Simulation summary

Compound; Space group; Case; Theory; Volume per atom [A^3/atom]; expt.
monoclinic Ca₃La₂YO₁₂B₃; C2, no. 5; -; r²SCAN; 13; -
orthorhombic BeFeMnB; Pmc2₁, no. 26; -; r²SCAN; 9; -
tetragonal ZnSn₂CuO₄; P4mm, no. 99; -; PBE+D3(BJ); 14; -
NbRu2Al; Fm-3m; -; PET-OMAD-S (machine-learned potential); 14; volume = 14.43 Å³/atom (diffraction)
cubic CaP₆; Pm3̄m, no. 221; -; r²SCAN; 27; -
tetragonal InSc₂N₃; I4/mmm, no. 139; -; r²SCAN; 12; -
tetragonal AlGaN₂; P4/mmm, no. 123; -3% uniaxial strain along [001]; DFT-LDA; 9; -
Sc2GaN3; Immm; -; WC; 11; -
Y2C; R-3m; +4.5% biaxial strain in the (0001) plane; GGA-PBEsol; 24; unstrained Y2C (R-3m): volume = 22.71 Å³/atom (diffraction)
monoclinic SnGeSeS; Pm, no. 6; -; r2SCAN+rVV10; 24; -
trigonal GaPBr; P3̄m1, no. 164; -; r2SCAN+rVV10; 25; -
trigonal Al₃PAs₂; P3m1, no. 156; -1% biaxial strain in the (10-10) plane; PET-OMat-S+D3(BJ) (machine-learned potential); 22; -
orthorhombic MoWSi₄; Cmme, no. 67; -; GGA-PBE; 14; -
tetragonal Zn₂STe; P4̄m2, no. 115; +1.2% biaxial strain in the (001) plane; Stillinger-Weber (force field); 24; -
tetragonal PdRhLiAs; P4/nmm, no. 129; -; r²SCAN; 13; -
monoclinic NbTaO₂Cl₄; Cm, no. 8; -; r2SCAN+rVV10; 20; -
CuAu-ordered GaInP₂; P4̄m2, no. 115; -2% biaxial strain in the (001) plane; GGA-PBEsol; 22; -
Ge3Sn; C2/m; -; r²SCAN; 26; -
Sn7Ge; P-43m; -; PET-OMAD-S (machine-learned potential); 33; -
hexagonal ReTiS₄; P6̄m2, no. 187; -; r2SCAN+D3(BJ); 18; -
YFeC; P42/mmc; -; r²SCAN; 16; -
SrCdMn2O6; Pmn21; -; r2SCAN+U; 11; -
tetragonal Na₂K₄O; I4/mmm, no. 139; -; rev-vdW-DF2; 43; -
α-titanium; -; at 3 GPa; optB88-vdW; 17; Ti (P63/mmc) at ambient pressure: volume = 17.66 Å³/atom (diffraction)